With r²SCAN, at 300 K with vibrations, we obtain for BaV3O8 (P21/m) a V(300 K) from r2SCAN with phonon contributions of 13.61 Å³ per atom.

Calculations on MnCoB2 (Pmn21) with r²SCAN, at 300 K with vibrations yield a V(300 K) from r2SCAN with phonon contributions of 8.12 Å³ per atom.

With r²SCAN, at 300 K with vibrations, we obtain for epsilon-tantalum(III) nitride (P-62m) a V(300 K) from r2SCAN with phonon contributions of 11.44 Å³ per atom. In the lab, it shows a volume of 11.34 Å³/atom (diffraction).

With r²SCAN, at 300 K with vibrations, we obtain for La3GaO6 (Cmc21) a V(300 K) from r2SCAN with phonon contributions of 15.98 Å³ per atom.